DFT results

Sc4WRu5 [P4/mmm]
functional: DFT-r2SCAN
stiffness coefficient c11: 307 GPa
stiffness coefficient c12: 113 GPa
stiffness coefficient c13: 102 GPa
stiffness coefficient c33: 292 GPa
stiffness coefficient c44: 67.0 GPa
stiffness coefficient c66: 64.2 GPa

UBrCl2 [Cmcm]
functional: r2SCAN+rVV10
minimum U–Cl interatomic distance: 2.89 Å
minimum U–Br interatomic distance: 3.02 Å

Sb3AsSe6 [P21/m]
functional: r2SCAN+rVV10
average atomic basin volume of antimony from Bader analysis: 23.2 Å³
average atomic basin volume of arsenic from Bader analysis: 21.8 Å³
average atomic basin volume of selenium from Bader analysis: 31.3 Å³

YCo3O6 [C2/m], Y_{Co} center, 4h site at (0, 0.17, 0.5)
functional: r2SCAN with HSE06 band edges
remark: further charges may be stable
E(0/1-) - E_VBM: 3.36 eV
E_CBM - E(0/1-): 0.81 eV
E(1-/2-) - E_VBM: 3.58 eV
E_CBM - E(1-/2-): 0.59 eV
E(2-/3-) - E_VBM: 4.04 eV
E_CBM - E(2-/3-): 0.13 eV

TiTaC2 [P4/mmm]
functional: DFT-r2SCAN
zz component of the Ti electric-field-gradient tensor in its principal axis system: -0.05 ×10²¹ V/m²
Ti-site field-gradient asymmetry parameter: 0.00
magnitude of the Ti quadrupole coupling constant: 0.283 MHz
maximum titanium nuclear quadrupole resonance (NQR) frequency: 0.061 MHz
zz component of the Ta electric-field-gradient tensor in its principal axis system: -3.25 ×10²¹ V/m²
Ta-site field-gradient asymmetry parameter: 0.00

Sr2PdGe [Amm2]
functional: DFT-r2SCAN
density: 5.071 g/cc
mean nearest-neighbour (NN) spacing: 2.828 Å
length of lattice vector a: 4.578 Å
cell parameter along the b axis: 4.796 Å
cell length c: 10.57 Å
average Sr-site bond length (13 nearest neighbors): 3.617 Å

SrRu2S4O2 [C2], -1% equibiaxial strain in (001)
functional: PBEsol+DMFT
theoretical band gap Eg: 0.00 eV

CuInHfS3 [P21/m]
functional: DFT-r2SCAN
effective mass of holes in the b direction: 0.67 m₀
effective hole mass mh parallel to [101]: 1.8 m₀

LiSrGdSe3 [C2/m]
functional: r2SCAN+rVV10
average on-site plus induced spin moment μs per Gd: 7 μB

Sr2Pd12Ge7 [P-6]
functional: DFT-r2SCAN
plasma frequency: 2.65 eV
rms electron group velocity at EF: 3.02 ×10⁵ m/s
product of resistivity and mean free path: 24.1 ×10⁻¹⁶ Ω m²
ħω_p,min: 2.35 eV
ωp,max: 3.16 eV
product of bulk resistivity and mean free path (ρ0λ) along the optimal axis: 17.9 ×10⁻¹⁶ Ω m²

Y2Pt7Ga12 [P-6]
functional: DFT-r2SCAN
PDOS(EF) of yttrium 4d orbitals per eV per atom of Y: 0.38
PDOS(EF) of platinum 5d orbitals per eV per atom of Pt: 0.13
PDOS(EF) of gallium 4s orbitals per eV per atom of Ga: 0.031
PDOS(EF) of gallium 4p orbitals per eV per atom of Ga: 0.15

Na3AgU2S6 [C2/m]
functional: DFT-r2SCAN
average Bader charge of Na: 0.87 e
average Bader charge of Ag: 0.49 e
average Bader charge of U: 2.10 e
average Bader charge of S: -1.21 e

AuCr4S8 [F-43m]
functional: DFT-r2SCAN
theoretical band gap with SOC: 0.00 eV

Ca2Mg2GeSi [P4mm], B_{Ge} center
functional: DD-RSH-CAM
E(0/1-) - E_VBM: 0.01 eV
E_CBM - E(0/1-): 0.38 eV

SrO2 (001) with a RuO2 (110) overlayer
functional: r2SCAN+rVV10
remark: this method failed a lab check: work of separation
work of separation: 0.706 J m⁻²

La2MgIr4Sb3 [P-4m2]
functional: DFT-r2SCAN
formation enthalpy: -0.76 eV per atom

Ti4RhN2 [Cmcm]
functional: DFT-r2SCAN
stiffness coefficient c11: 428 GPa
stiffness coefficient c12: 150 GPa
stiffness coefficient c13: 117 GPa
stiffness coefficient c22: 379 GPa
stiffness coefficient c23: 149 GPa
stiffness coefficient c33: 365 GPa

Hf7ZrO16 [P-1]
functional: DFT-r2SCAN
static relative permittivity: 18.0

CaRuPb2O6 [R-3], ε_[1-100] = +4.5%, uniaxial
functional: DFT-PBEsol
net magnetization: 0.15 μB/atom

melt-quenched amorphous SiBCH (atomic ratio Si:B:C:H = 10:42:41:7, 2.721 g/cm3)
functional: r2SCAN+rVV10
remark: a learned potential made the glass; the glass is under strong stress
k_min(300 K) in the Cahill-Pohl model: 1.9 W/(m·K)
high-temperature limit of the Cahill-Pohl minimum thermal conductivity: 3.9 W/(m·K)
longitudinal sound speed cL: 12.5 km s⁻¹
transverse sound velocity vt: 7.15 km s⁻¹

Hf2Mn3Ir [R-3m]
functional: r2SCAN+DMFT at 600 K with a fixed double counting, paramagnetic
paramagnetic DMFT band gap: 0.0 eV
highest DMFT-calculated instantaneous local moment along the quantization axis: 2.43 μB
DMFT persistent local moment: 1.39 μB

K3VO3S [P21/m], N on S's site
functional: r2SCAN with HSE06 band edges
E(1+/0) - E_VBM: 0.74 eV
E_CBM - E(1+/0): 3.59 eV
E(0/1-) - E_VBM: 2.21 eV
E_CBM - E(0/1-): 2.12 eV

Ba2IrO4 [I4/mmm], (100) biaxial strain, ε∥ = +1.6%, ε⊥ = 0
functional: rVV10
theoretical band gap Eg: 0.00 eV
lab value: Ba2IrO4 (I4/mmm): band gap = 0.11 eV (film, 295 K, optical absorption edge)

Y8PTe4S3 [R-3m]
functional: r2SCAN+rVV10
unscreened Drude plasma energy: 2.84 eV
minimum unscreened ħω_p over polarizations: 1.67 eV
lowest volume plasmon energy Ep: 16.64 eV
fraction of incident sunlight absorbed by an opaque specimen: 51 %
T_vis of a 10 nm film: 42 %
width of the hyperbolic region: 0.77 eV

pyrite-type ruthenium disulfide [Pa-3]
functional: DFT-r2SCAN
energy above the convex hull: 0.0 meV per atom
cohesive energy of the solid: 4.77 eV per atom
density: 6.14 g/cc
lab value: cohesive energy = 4.88 eV per atom, density = 6.23 g/cm³ (laurite, calculated from X-ray cell)

Bi4Nb2O11 [P-1], (010) slab, outermost layer BiO, subsurface O, from the bulk band edges
functional: DFT-r2SCAN
surface IP: 5.72 eV

IrI2F2 [Cmmm]
functional: r2SCAN+rVV10
minimum Ir–F interatomic distance: 1.99 Å
minimum Ir–I interatomic distance: 2.63 Å

VO (vanadium monoxide) [Pmmn]
functional: r2SCAN+U
remark: not an altermagnet
current spin polarization P (maximized over direction): 0.00 %
max. AM spin splitting: 0.00 eV
average AM spin splitting: 0.000 eV

MgPd4 [I4/m]
functional: DFT-r2SCAN
remark: metallic, and in good metals electrons carry most of the heat
bulk modulus divided by modulus of rigidity: 2.90
longitudinal speed of sound: 4.73 km s⁻¹
shear wave velocity: 2.30 km s⁻¹
Debye sound velocity vD: 2.58 km s⁻¹
Debye temperature TD: 311 K
minimum lattice thermal conductivity: 0.85 W/(m·K)

V3Ni12Al [P-6m2]
functional: DFT-r2SCAN
net magnetization: 0.09 μB/atom

Ta4Nb3Fe [P4/mmm]
functional: DFT-r2SCAN
absolute local spin moment on Fe including SOC: 1.89 μB
net spin magnetisation including spin-orbit coupling: 0.80 μB per formula unit

NiSb2Se4 [C2/m]
functional: r2SCAN+rVV10
minimum Ni–Se interatomic distance: 2.46 Å
minimum Sb–Se interatomic distance: 2.63 Å